Calculated properties

r2SCAN meta-GGA predicts that HfSiV (P4/nmm) has a volume of 15.8 Å³ per atom.
r2SCAN+U gives VSi2O6 (Pbca) a volume of 11.3 Å³ per atom.
r2SCAN+D3(BJ) gives Se (C2221) (-1% uniaxial strain along [010]) (remark: doubtful: it relaxed to a cell whose proportions differ from the given one's by over 8%) a volume of 28.9 Å³ per atom. As measured, unstrained Se (P21/c) has a volume of 30.28 Å³/atom (diffraction).
rVV10 gives C6H12N2O4 (P-1) (under 4 GPa pressure) (remark: doubtful: the cell isn't fully relaxed) a volume of 7.2 Å³ per atom. Experimentally, C6H12N2O4 (P-1) at ambient pressure has a volume of 8.17 Å³/atom (120 K, diffraction).
AM05 predicts that HfMo5 (Cmmm) has a volume of 15.9 Å³ per atom.
r2SCAN meta-GGA gives GaY2Zn (P4/mmm) a volume of 22.6 Å³ per atom.
r2SCAN meta-GGA gives AuBaSr3 (Pm-3m) a volume of 48.9 Å³ per atom.
r2SCAN meta-GGA gives Hf3Zr2WSi6C12 (P31m) a volume of 12.9 Å³ per atom.
r2SCAN meta-GGA predicts that Rh2TaTi (P4/mmm) has a volume of 15.1 Å³ per atom.
PET-OMat-S (machine-learned potential) gives CaSn4Tl (Immm) (remark: doubtful: it relaxed to a cell whose proportions differ from the given one's by over 8%) a volume of 28.9 Å³ per atom.
r2SCAN+rVV10 predicts that Np3Rb3Se8Th (C2/m) has a volume of 34.6 Å³ per atom.
MACE-MPA-0 (machine-learned potential) predicts that Ag2CuPS4 (C2) has a volume of 20.4 Å³ per atom.
revPBE0 gives Hf2O7Pb3 (I4/mmm) a volume of 15.1 Å³ per atom.
r2SCAN meta-GGA gives Ca2Zn2Ge (C2/m) a volume of 22.9 Å³ per atom.
r2SCAN+rVV10 gives Be3MgTe4 (P2_1) a volume of 25.0 Å³ per atom.
r2SCAN meta-GGA gives C4Ti2VW (C2/m) a volume of 9.9 Å³ per atom.